Calculated properties

R-3m Ge4As2Te7(0001) on R-3 ZnGeO3(0001) / r2SCAN+rVV10 / separation work 0.52 J/m2 / shortest interatomic distance across the interface 2.77 Å
Dy0.7Hf0.3O1.65/MoS2 monolayer interface / r²SCAN (remark: a learned potential made the glass; this method failed its lab check) / dielectric layer mass density 8.387 g/cm3 / optical permittivity of the dielectric 3.843
rorisite (CaClF) in P4/nmm, at 300 K / r²SCAN / median heat-carrier MFP 4.8 nm / median phonon group velocity (heat-carrying modes) 2.9 km s⁻¹ / median relaxation time of heat-carrying phonons 1.8 ps
C6H3N2SBr in P-1, triclinic, N vacancy (V_{N}), 2i site at (0.31, 0.73, 0.94), in equilibrium with the host's decomposition products / r2SCAN+rVV10 with HSE06 band edges / defect formation energy at the valence band maximum (q = +1) 2.27 eV / defect formation energy at the valence band maximum (q = 0) 2.33 eV / defect formation energy at the valence band maximum (q = -1) 4.89 eV
Mn2Co4AlGe in R-3m, rhombohedral / r²SCAN / elastic tensor component C11 387 GPa / elastic tensor component C12 127 GPa / elastic tensor component C13 97.0 GPa / elastic tensor component C33 420 GPa / elastic tensor component C44 100 GPa / elastic tensor component C14 -40.4 GPa
Sc11Ga4Al9 in Cmmm, orthorhombic / r²SCAN / ΔH_f -0.52 eV/atom
CsRbPb2Bi2 in Imm2, orthorhombic / r2SCAN+rVV10 shifted to the HSE06 gap / n_∞ 4.24 / ε_∞ 18.0 / n at 589 nm 3.80 / static electronic birefringence 0.474 / birefringence at 589 nm 2.305 / direct absorption onset at α = 1 μm⁻¹ 1.10 eV
barium trisulfide in P-421m, tetragonal / mTASK / calculated direct band gap 2.589 eV [expt.: BaS3 (P-421m): optical gap = 2.6 eV (give or take 0.1, at room temperature, from a Tauc plot of transmittance, on a polycrystalline film)]